Simulation summary

[PET-OMat-S (machine-learned potential)] InGaAlP3 (P3m1): lowest zone-center optical phonon frequency (negative if imaginary) = 57.18 cm^-1
[PET-OMat-S (machine-learned potential)] AlGa2NAs2 (I-4m2): lowest zone-center optical phonon frequency (negative if imaginary) = 76.67 cm^-1
[PET-OMat-S (machine-learned potential)] AlB2-type MgB2 (P6/mmm), -2.4% biaxial strain in the (11-20) plane: lowest zone-center optical phonon frequency (negative if imaginary) = 342.0 cm^-1
[PBEsol] Ir3Hf (Pm-3m), biaxial ε∥ = +1.2%, (001) plane: lowest zone-center optical phonon frequency (negative if imaginary) = 128.9 cm^-1, phonon-limited basal-plane resistivity at room temperature = 10.79 μΩ cm, c-axis electron-phonon resistivity at room temperature = 10.21 μΩ cm, λe-ph = 0.351, average distance an electron travels between collisions at room temperature = 9.481 nm
[PET-MAD-S 1.6 (machine-learned potential)] 2H-Si, +1.5% [1-100]/[11-20] shear strain: lowest zone-center optical phonon frequency (negative if imaginary) = 119.2 cm^-1, average κL at room temperature = 130.9 W/m·K, phonon thermal conductivity perpendicular to the c-axis at room temperature = 131.9 W/m·K, κL,c(300 K) = 128.8 W/m·K, lattice thermal conductivity (κxx + κyy + κzz)/3 at room temperature with one isotope per element = 140.3 W/m·K [expt.: unstrained Si (Fd-3m): thermal conductivity 150 W/(m K) (bulk); unstrained Si (cubic, Fd-3m): thermal conductivity 1.56 W/(cm K); unstrained Si (diamond, Fd-3m): thermal conductivity 1.5 W/(cm K)]
[PBEsol] 6H-SiC (P63mc), +1.6% biaxial strain in the (11-20) plane: lowest zone-center optical phonon frequency (negative if imaginary) = 137.6 cm^-1, average κL at room temperature = 297.4 W/m·K, phonon thermal conductivity perpendicular to the c-axis at room temperature = 339.5 W/m·K, κL,c(300 K) = 213.1 W/m·K, lattice thermal conductivity (κxx + κyy + κzz)/3 at room temperature with one isotope per element = 330.6 W/m·K [expt.: SiC (6H, P63mc): thermal conductivity 4.9 W/(cm K) (single crystal, in the basal plane, 300 K, n-type, N impurity 1e17 per cm3, longitudinal heat flow); unstrained SiC (6H, P63mc): thermal conductivity 4.9 W/(cm K) (300 K), thermal conductivity 273 W/(m K) (single crystal, along c, 300 K, semi-insulating)]
[SevenNet-0 (machine-learned potential)] L1₁-ordered CuPt, uniaxially strained by +1.5% along [0001]: lowest zone-center optical phonon frequency (negative if imaginary) = 95.26 cm^-1
[MACE-MPA-0 (machine-learned potential)] ordered Sn0.2Ge0.8S (Cm): lowest zone-center optical phonon frequency (negative if imaginary) = 51.29 cm^-1
[PBEsol] Al2Ti3HfC2 (P3m1): lowest zone-center optical phonon frequency (negative if imaginary) = 80.35 cm^-1, phonon-limited basal-plane resistivity at room temperature = 9.531 μΩ cm, c-axis electron-phonon resistivity at room temperature = 39.56 μΩ cm, λe-ph = 0.167, average distance an electron travels between collisions at room temperature = 14.27 nm
[PBEsol] NbHfC2 (P-6m2): lowest zone-center optical phonon frequency (negative if imaginary) = 94.96 cm^-1
[PBEsol] HfTi2N3 (P-3m1): lowest zone-center optical phonon frequency (negative if imaginary) = 146.5 cm^-1, phonon-limited basal-plane resistivity at room temperature = 18.82 μΩ cm, c-axis electron-phonon resistivity at room temperature = 17.22 μΩ cm, λe-ph = 0.652, average distance an electron travels between collisions at room temperature = 4.572 nm
[PBEsol] GaInBP3 (P3m1): lowest zone-center optical phonon frequency (negative if imaginary) = 55.01 cm^-1
[PET-OMat-S (machine-learned potential)] AlZn (Fd-3m): lowest zone-center optical phonon frequency (negative if imaginary) = 82.53 cm^-1
[PBEsol] NiAl (P-6m2), on the lattice of AgAl: lowest zone-center optical phonon frequency (negative if imaginary) = 120.2 cm^-1
[PBE] kotulskite (PdTe) (P63/mmc), at 3 GPa: lowest zone-center optical phonon frequency (negative if imaginary) = 78.77 cm^-1
[PET-MAD-S 1.6 (machine-learned potential)] ZrTa3C4 (Pmmm): lowest zone-center optical phonon frequency (negative if imaginary) = 68.08 cm^-1
[PBEsol] Cu3Au-type Pt3Ti: lowest zone-center optical phonon frequency (negative if imaginary) = 105.2 cm^-1, average distance an electron travels between collisions at room temperature = 44.30 nm
[r²SCAN] hcp Cd, [0001] axis strained by +1.6%, remaining dimensions unchanged: lowest zone-center optical phonon frequency (negative if imaginary) = 33.11 cm^-1, phonon-limited basal-plane resistivity at room temperature = 15.96 μΩ cm, c-axis electron-phonon resistivity at room temperature = 28.09 μΩ cm, λe-ph = 1.136, average distance an electron travels between collisions at room temperature = 7.103 nm [expt.: unstrained Cd (P63/mmc): resistivity 6.9 μΩ cm (in the basal plane, heading says room temperature, text says near 0 C), resistivity 7.73 μΩ cm (along c, 273 K), electron–phonon coupling constant 0.38 (by McMillan's formula, inverted McMillan formula from Tc and the Debye temperature)]
[PET-OMAD-S (machine-learned potential)] SnN3 (R-3m): lowest zone-center optical phonon frequency (negative if imaginary) = 102.0 cm^-1
[PBEsol] NbTaTiC3 (I4mm): lowest zone-center optical phonon frequency (negative if imaginary) = 165.3 cm^-1, phonon-limited basal-plane resistivity at room temperature = 16.53 μΩ cm, c-axis electron-phonon resistivity at room temperature = 15.24 μΩ cm, λe-ph = 0.570, average distance an electron travels between collisions at room temperature = 5.653 nm
[PBEsol] NbW3 (Pm-3m): lowest zone-center optical phonon frequency (negative if imaginary) = 102.7 cm^-1
[PBEsol] Zn2CaP2 (P-3m1): lowest zone-center optical phonon frequency (negative if imaginary) = 92.77 cm^-1, average κL at room temperature = 6.848 W/m·K, phonon thermal conductivity perpendicular to the c-axis at room temperature = 7.774 W/m·K, κL,c(300 K) = 4.997 W/m·K, lattice thermal conductivity (κxx + κyy + κzz)/3 at room temperature with one isotope per element = 7.071 W/m·K [expt.: thermal conductivity 3.3 W/(m K) (295 K, experimental lattice thermal conductivity)]
[PBEsol] Al2InSb3 (P3m1): lowest zone-center optical phonon frequency (negative if imaginary) = 35.96 cm^-1, average κL at room temperature = 13.06 W/m·K, phonon thermal conductivity perpendicular to the c-axis at room temperature = 14.90 W/m·K, κL,c(300 K) = 9.374 W/m·K, lattice thermal conductivity (κxx + κyy + κzz)/3 at room temperature with one isotope per element = 13.19 W/m·K
[PBEsol] Al2BP3 (P3m1), biaxial ε∥ = -2.4%, (0001) plane: lowest zone-center optical phonon frequency (negative if imaginary) = 84.51 cm^-1, average κL at room temperature = 39.54 W/m·K, phonon thermal conductivity perpendicular to the c-axis at room temperature = 41.73 W/m·K, κL,c(300 K) = 35.17 W/m·K, lattice thermal conductivity (κxx + κyy + κzz)/3 at room temperature with one isotope per element = 39.79 W/m·K
[PBEsol] Ruddlesden-Popper Ba2SnO4 (I4/mmm), -0.8% uniaxial strain along [001]: lowest zone-center optical phonon frequency (negative if imaginary) = 87.09 cm^-1, average κL at room temperature = 4.459 W/m·K, phonon thermal conductivity perpendicular to the c-axis at room temperature = 4.647 W/m·K, κL,c(300 K) = 4.083 W/m·K, lattice thermal conductivity (κxx + κyy + κzz)/3 at room temperature with one isotope per element = 4.476 W/m·K
[PBEsol] ZrSiC2 (P3m1): lowest zone-center optical phonon frequency (negative if imaginary) = 166.3 cm^-1
[PBEsol] NaMgAs (P4/nmm): lowest zone-center optical phonon frequency (negative if imaginary) = 82.60 cm^-1, average κL at room temperature = 2.275 W/m·K, phonon thermal conductivity perpendicular to the c-axis at room temperature = 2.692 W/m·K, κL,c(300 K) = 1.441 W/m·K, lattice thermal conductivity (κxx + κyy + κzz)/3 at room temperature with one isotope per element = 2.319 W/m·K
[PET-OMat-S (machine-learned potential)] NbHf4 (P-3m1): lowest zone-center optical phonon frequency (negative if imaginary) = -72.94 cm^-1
[PBEsol] double perovskite InBa2SbO6: lowest zone-center optical phonon frequency (negative if imaginary) = -67.99 cm^-1
[PBEsol] Cu2O (Pn-3m), at 12 GPa: lowest zone-center optical phonon frequency (negative if imaginary) = 51.85 cm^-1
[MACE-MPA-0 (machine-learned potential)] Mg4Ba (I4/mmm): lowest zone-center optical phonon frequency (negative if imaginary) = 65.00 cm^-1
[PBEsol] ordered AlAs0.5Sb0.5 (P-4m2), at p = 4 GPa: lowest zone-center optical phonon frequency (negative if imaginary) = 61.10 cm^-1, average κL at room temperature = 30.44 W/m·K, phonon thermal conductivity perpendicular to the c-axis at room temperature = 31.97 W/m·K, κL,c(300 K) = 27.39 W/m·K, lattice thermal conductivity (κxx + κyy + κzz)/3 at room temperature with one isotope per element = 30.88 W/m·K